Calculated properties

We ran r²SCAN+rVV10 with HSE06 band edges on N on O's site in C4H4CaO6 in C2/c (site 8f at 0.05 0.34 0.99) and found that its luminescence band width at room temperature for capture of an electron by the defect with charge 0 is 1.09 eV.
When a-Si0.73B0.27O0.782N0.722 is calculated with r²SCAN with HSE06's shift (remark: a learned potential made the glass), the theoretical optical gap E_opt from Tauc extrapolation is 5.447 eV and the refractive index at 633 nm is 1.688.
When MgGaRhO4 in P4122 is calculated with r2SCAN, the mean phonon frequency ⟨ω⟩ for Mg atoms is 337 cm^-1, the mean phonon frequency ⟨ω⟩ for Ga atoms is 236 cm^-1, the mean phonon frequency ⟨ω⟩ for Rh atoms is 267 cm^-1 and the mean phonon frequency ⟨ω⟩ for O atoms is 487 cm^-1.
When amorphous Co44P25Fe16Ta15 is calculated with r2SCAN (remark: a learned potential made the glass), the isochoric specific heat capacity from harmonic phonons at 500 K is 0.343 J/(g K) and the isochoric specific heat capacity from harmonic phonons at 600 K is 0.348 J/(g K).
When Ni3O4 in Cmmm is calculated with r²SCAN+U (remark: without LO-TO splitting), the maximum zone-center phonon frequency (no LO-TO splitting) is 638 cm^-1.
When holes in Ag2La2O2TeSe in P4mm is calculated with HSE06+SOC, the S (300 K, doping 1e+18 cm⁻³) is 424 μV K⁻¹, the S (300 K, doping 1e+19 cm⁻³) is 235 μV K⁻¹, the S (300 K, doping 1e+20 cm⁻³) is 97 μV K⁻¹ and the S (300 K, doping 1e+21 cm⁻³) is 49 μV K⁻¹.
We ran HSE06 on MnP2O8 in C2/c and found that its max. abs. magnetic moment per Mn atom (within atomic spheres) is 2.56 μ_B.
When the (001) surface of CaBi2O4 in C2/m (6.1 Å film) is calculated with r2SCAN, the surface energy σ is 0.26 J/m2.
We ran r2SCAN on Zn7AgSr2(112) in P-4m2 (outermost layer 2 Zn, subsurface Sr2AgZn3) and found that its vacuum work function is 3.40 eV.
When a Mg-site vacancy in Sn2BeMgAs4 in I-4 is calculated with r²SCAN+rVV10 with HSE06 band edges, the E_ZPL (hole capture, initial charge -1) is 0.84 eV and the relaxation energy for hole capture in charge state -1 is 0.54 eV.
We ran r²SCAN, against HSE06's band edges on interstitial H in BeHgTe2 in I-42d and found that its donor level below the CBM is 0.84 eV, its deepest defect energy level (above the VBM or below the CBM, whichever is closer) is 0.84 eV, its acceptor level above the VBM is 1.00 eV and its formation energy of H_i⁺ at the VBM is 1.04 eV.
When C12H10CoKN10 in C2/c is calculated with r²SCAN+rVV10, the density of states effective mass for electrons is 13 m_e, the effective density of states in the conduction band at room temperature is 1.2e+21 per cm³, the energy distance from the lowest conduction band to the next is 0.00 eV, the mh is 6.1 m_e, the mdh* is 5.2 m_e and the effective density of states for holes at room temperature is 3e+20 per cm³.
When WTaCa2N5 in Cmc21 is calculated with r2SCAN, the maximum phonon wavenumber is 959 cm^-1 and the maximum ωLO(Γ) is 939 cm^-1.
When Be2GeSiN4 in Pmn21 is calculated with Boltzmann equation in r²SCAN, the Wigner coherence term as a fraction of the total lattice thermal conductivity at room temperature (r2SCAN, Boltzmann transport) is 0.00 %, the max/min LTC anisotropy at room temperature (DFT-r2SCAN + BTE) is 1.33, the worst-direction phonon thermal conductivity kph at room temperature (Boltzmann transport, r2SCAN) is 69.80 W/m-K, the average phonon broadening relative to mode frequency at room temperature from the BTE with the r2SCAN functional is 0.20 % and the directionally averaged lattice contribution to the thermal conductivity at room temperature (DFT, r2SCAN) is 82.3 W/m-K.
We ran r²SCAN+rVV10 on TaSr3P4 in Pnma and found that its E_form is -1.11 eV per atom.
When K2ZnSe2O6 in R-3m (for T = 300 K) is calculated with r2SCAN, the median mean free path of heat carriers is 4.5 nm, the median velocity of the phonons responsible for heat conduction is 2.5 km s⁻¹ and the thermal-conductivity-weighted median phonon lifetime is 1.8 ps.
We ran r²SCAN+rVV10 on K3BAs2 in C2/c and found that its elastic tensor component C44 is 11.1 GPa, its elastic tensor component C55 is 13.6 GPa, its elastic tensor component C66 is 6.5 GPa, its elastic tensor component C15 is -10.2 GPa, its elastic tensor component C25 is 0.9 GPa and its elastic tensor component C35 is 1.7 GPa.
In the lab, SnTl2As2S6 (P-3) shows a band gap of 1.68 eV (powder, diffuse reflectance). We ran r²SCAN+rVV10 on erniggliite (SnTl2As2S6) and found that its theoretical lowest direct bandgap is 1.33 eV and its theoretical band gap including spin-orbit coupling is 1.24 eV.
When holes in LiRbS in P4/nmm is calculated with r²SCAN+SOC, the S (600 K, doping 1e+18 cm⁻³) is 752 μV K⁻¹, the S (600 K, doping 1e+19 cm⁻³) is 554 μV K⁻¹, the S (600 K, doping 1e+20 cm⁻³) is 360 μV K⁻¹ and the S (600 K, doping 1e+21 cm⁻³) is 187 μV K⁻¹.
When InGa7N8 in Cm is calculated with r2SCAN, the elastic tensor component C11 is 370 GPa, the elastic tensor component C12 is 96.5 GPa, the elastic tensor component C13 is 97.6 GPa, the elastic tensor component C22 is 333 GPa, the elastic tensor component C23 is 128 GPa and the elastic tensor component C33 is 335 GPa.
When Ta8CN7 in Fm-3m is calculated with r2SCAN, the ⟨ε2^inter⟩ (λ = 800–2500 nm) is 71.7, the mean absorption cross section per unit volume of a small sphere in water at wavelengths from 700 to 1350 nm is 0.89 μm² per μm³ and the mean absorption cross section per unit volume of a small sphere in water at wavelengths from 400 to 700 nm is 11.2 μm² per μm³.
When Ba3CdRuO6 in R-3c is calculated with r2SCAN, the opposite-spin valence band edge below the VBM is 0.55 eV and the E_CBM(opposite spin) − E_CBM is 1.49 eV.
We ran r2SCAN on MoNbTi2 in Imm2 and found that its volume is 16.8 Å³/atom.
When HfPbK2Te4 in P2/m (under an applied pressure of 1.5 GPa) is calculated with HSE06, the longest Hf–neighbour distance in the first coordination sphere is 2.944 angstrom and the ΔV/V0 is -4.643 %.
When C12H15N3O in P-1 is calculated with r²SCAN+rVV10, the bulk modulus B0 is 12 GPa.
When YVSe4 in P-1 (at 600 K) is calculated with r²SCAN+rVV10, the median group velocity of heat-carrying phonons along the direction of highest thermal conductivity is 1.3 km s⁻¹ and the median phonon lifetime (heat-carrying modes, κ_max direction) is 9.5 ps.
When Mg4Al3GaTe4Se6 in Cm is calculated with PET-OMAD-S+D3(BJ) (machine-learned potential), the volume is 24.1 Å³/atom.
We ran r²SCAN+rVV10 on LiCuI2 in I-42d and found that its E_hull is 30 meV/atom, its cohesive energy of the solid is 2.91 eV per atom, its mass per unit volume is 4.62 g cm⁻³ and its E_form (SOC) is -0.734 eV per atom.
When a Si-site vacancy in MgSrBaSi2O7 in P21 (under growth conditions most conducive to the defect, on the 2a site at (0.44, 0.47, 0.6)) is calculated with r²SCAN with HSE06 band edges, the defect formation energy at the valence band maximum (q = +3) is 2.48 eV, the defect formation energy at the valence band maximum (q = +2) is 2.45 eV, the defect formation energy at the valence band maximum (q = +1) is 3.35 eV, the defect formation energy at the valence band maximum (q = 0) is 5.38 eV, the defect formation energy at the valence band maximum (q = -1) is 8.16 eV and the defect formation energy at the valence band maximum (q = -2) is 11.65 eV.
We ran r2SCAN on LaMo6S8 in R-3 and found that its unscreened plasma frequency is 1.32 eV, its RMS Fermi velocity is 1.64 ×10⁵ m/s, its resistivity–mean free path product (ρλ) is 48.4 ×10⁻¹⁶ Ω m², its plasma frequency along the direction where it is lowest is 1.04 eV, its maximum Drude plasma frequency is 1.75 eV and its product of bulk resistivity and mean free path (ρ0λ) along the optimal axis is 26.8 ×10⁻¹⁶ Ω m².
When ScPtIn in P-62m is calculated with r2SCAN, the superconducting pairing gap is 0.46 meV, the relative width of the superconducting gap distribution is 58 %, the superconducting London penetration depth is 68 nm, the coherence length is 95 nm, the phonon-enhanced Sommerfeld coefficient is 10 mJ/(K² mol of formula units) and the N_↑(EF) + N_↓(EF) is 0.84 per eV per atom.
We ran r2SCAN on Sr2GeS4(010) in Ama2 and found that its surface energy σ is 0.51 J/m2.